Q: What does r²SCAN give for monoclinic CaGa₂GeO₆ (P2₁/c)?
A: The electron density-of-states effective mass is 0.34 m0, the effective electron mass mn* in the direction of lowest mass is 0.32 m0, the effective electron mass mn* in the direction of largest mass is 0.37 m0, the energy of the next band above the CBM at the same k-point, relative to the CBM is 2.42 eV, the density of states effective mass of holes mdh is 4.26 m0 and the hole effective mass in the lightest direction is 2.87 m0.

Task: estimate the phonons alone in r2SCAN, at 300 K result for cubic Hf₂OsTc (Fm-3m).
Answer: r2SCAN electron mean free path at 300 K 14.6 nm

Q: What does r²SCAN give for trigonal CaF₆LuNa (P3)?
A: The magnetization M is 0.00 μB/atom.

Task: estimate the r²SCAN result for monoclinic AsKO₄Zn (Cc).
Answer: formation energy from the elements -1.74 eV atom⁻¹

Task: estimate the r2SCAN+rVV10 result for cubic CoCs₂F₆Pd (Fm-3m).
Answer: D_calc 5.83 g cm⁻³, energy relative to competing phases 7 meV atom⁻¹ and cohesive energy per atom 4.03 eV atom⁻¹

Q: What does PBEsol give for 2H-CuO₂Sc?
A: The lowest zone-centre optic mode frequency (negative when imaginary) is 51.80 cm-1, the lattice thermal conductivity at 300 K, averaged over x, y and z is 16.18 W m⁻¹ K⁻¹, the in-plane (⊥ c) lattice thermal conductivity at 300 K is 14.30 W m⁻¹ K⁻¹, the c-axis κ_lat at 300 K is 19.94 W m⁻¹ K⁻¹ and the lattice thermal conductivity (κxx + κyy + κzz)/3 at 300 K with one isotope per element is 16.43 W m⁻¹ K⁻¹.

Task: estimate the r²SCAN result for monoclinic La₄NiPtSb₄ (P2₁/m) (spin-restricted).
Answer: D_calc 7.49 g cm⁻³, cohesive energy per atom 4.93 eV atom⁻¹ and N(EF) 0.147 per eV per atom

Task: estimate the r²SCAN result for Ta3B2 (P4/mbm).
Answer: D_calc 14.91 g cm⁻³, cohesive energy per atom 7.99 eV atom⁻¹ and N(EF) 0.242 per eV per atom
Experimentally, it has a density of 15 g/cm³ (X-ray).

Task: estimate the PBE force theorem result for cubic HMnPd₃ (Pm-3m) (transition: Curie).
Answer: θCW (magnetic force theorem) 316 K and energy width of the spin-wave dispersion within the force-theorem approach 86 meV

Task: estimate the r²SCAN result for trigonal Ag₂As₂NaSr (P-3m1).
Answer: r2SCAN resistivity of a square wire of width 8 nm at 300 K 31.6 μΩ-cm

Task: estimate the DD-r2SCANH result for tetragonal BeCaO₄Si (I-4).
Answer: theoretical bandgap 9.44 eV

Task: estimate the PET-OMat-S (machine-learned potential) result for cubic perovskite CsF₃Hg.
Answer: mean atomic volume 20.4 A^3/atom
As measured, CsF3Hg (Pm-3m) has a volume of 19.09 Å³/atom (diffraction).